Q: What does optB86b-vdW give for Ag (Fm-3m) (+3% biaxial strain in the (111) plane)?
A: The cell volume per atom is 17.7 Å³/atom.
As measured, unstrained Ag (Fm-3m) has a volume of 17.06 Å³/atom (diffraction).

Q: What does DFT (r2SCAN) give for Ra4NpN5 (I4, No. 79)?
A: The energy above hull (E_hull) is 36 meV per atom, the atomization energy per atom is 4.16 eV per atom, the ρ_calc is 9.18 g/cm3 and the formation energy with SOC is -0.780 eV per atom.

Q: What does HSEsol give for Pb2O3 (P2_1/c, No. 14)?
A: The theoretical E_gap is 2.09 eV.

Task: estimate the DFT-PBEsol result for In3AsS3 (Cm).
Answer: Voigt–Reuss–Hill shear modulus 12.90 GPa, VRH Young's modulus 33.26 GPa, Poisson's ratio from the Hill-averaged bulk and shear moduli 0.289, polycrystalline longitudinal elastic wave velocity vl 3.127 km/s and vt (polycrystal) 1.704 km/s